Computed values

- Li₃TaO₄ (trilithium tantalate) (C2/c): DFT-r2SCAN ρ 5.95 g cm⁻³, ΔE vs. competing phases 9 meV/atom, atomisation energy per atom 5.71 eV atom⁻¹
- Sb₂Se₂Te, 2D slab, 2L, θ = 180°, Se atop Te: PBE+D3(BJ) calculated lowest direct bandgap 0.527 eV
- cristobalite-like germanium(IV) selenide (I-42d): DFT-PBEsol lowest q = 0 optical phonon frequency ν_opt (minus sign if imaginary) 47.12 cm^-1, Tr(κ_L)/3 at 300 K 1.940 W/m-K, 300 K lattice thermal conductivity (LTC) transverse to the c axis 1.627 W/m-K, lattice thermal conductivity κ_L along c at 300 K 2.567 W/m-K, isotopically pure lattice thermal conductivity κ_pure at 300 K, averaged over x, y and z 1.984 W/m-K
- Pb6SiO8 (F-43m): DFT-r2SCAN net spin moment 0.00 μB/atom
- AgAlS₂ (silver thioaluminate) (P3m1): DFT-r2SCAN mean atomic volume 18.4 Å³/atom; vs experiment: volume 18.14 Å³/atom (diffraction)
- rock-salt zirconium(III) nitride, under biaxial strain of -1% in the (001) plane: DFT-r2SCAN lowest q = 0 optical phonon frequency ν_opt (minus sign if imaginary) 477.7 cm^-1, e-ph resistivity at 300 K (I ∥ ab) 13.01 μΩ·cm, phonon-limited resistivity along the c axis at 300 K 15.28 μΩ·cm, electron-phonon coupling constant λ 0.827, electronic mean free path ℓ at 300 K 5.010 nm; vs experiment: unstrained ZrN (Fm-3m): electron–phonon coupling constant 0.67; unstrained ZrN (NaCl type, Fm-3m): resistivity 13.6 μΩ cm (298 K); unstrained ZrN (cubic (A1), Fm-3m): resistivity 13.6 μΩ cm
- TiSeTe (P3m1), 2D slab, 3L: PBE+D3(BJ) avg. NN distance r_NN 2.608 Å, height difference Δz between the highest and lowest atoms 15.80 Å, mean interlayer distance 6.243 Å
- KSbO2 (C2/c): r2SCAN+rVV10 E_form -1.70 eV atom⁻¹
- TaCr₃H₈ (Pm-3m), spin-paired calculation: DFT-r2SCAN mean atomic volume 6.1 Å³/atom
- Sc₃CoNi₂Sb₃ (I-4m2): DFT-PBE ρ 6.55 g cm⁻³, ΔE vs. competing phases -5 meV/atom, atomisation energy per atom 4.70 eV atom⁻¹, density of states at the Fermi level 0.64 per eV per atom
- GeSi3 (P3m1), +1.6% biaxial strain in the (0001) plane: DFT-PBEsol (remark: doubtful: the gap is so narrow that the bands may be inverted) m_e* 0.28 m₀
- LiCrTe₂ (P-3m1): r2SCAN+rVV10 E_form -0.75 eV atom⁻¹